Ce
Electron affinity: 58 kJ/mol

Pr
Electron affinity: 11 kJ/mol

Nd
Electron affinity: 9.4 kJ/mol

Eu
Electron affinity: 11 kJ/mol

Gd
Electron affinity: 20 kJ/mol

Tb
Electron affinity: 13 kJ/mol

Dy
Electron affinity: 1.5 kJ/mol

Yb
Electron affinity: no stable anion

Lu
Electron affinity: 23 kJ/mol

Hf
Electron affinity: 17 kJ/mol